| Compound | Space group | experimental value | Theory | Result |
|---|---|---|---|---|
| Ti$_3$PtAl$_2$C | Fd$\bar{3}$m | - | DFT-r2SCAN | C$_{abs}$/V of a small sphere in water (400–700 nm) 16 μm²/μm³; C$_{abs}$/V of a small sphere in water (700–1350 nm) 5.4 μm²/μm³ |
| Ag/In$_2$AsP (001) Schottky junction | - | - | DFT-r2SCAN | interfacial energy 0.71 J/m2 |
| NiPaF6 | Fm-3m | - | r2SCAN+U | E_above_hull 85 meV per atom; density ρ 4.54 g/cc; formation energy per atom including spin-orbit coupling -3.413 eV/atom |
| SnO | Cmce | SnO (P4/nmm): volume = 17.48 Å³/atom (diffraction) | r2SCAN+rVV10 | cell volume per atom 17.7 Å^3/atom |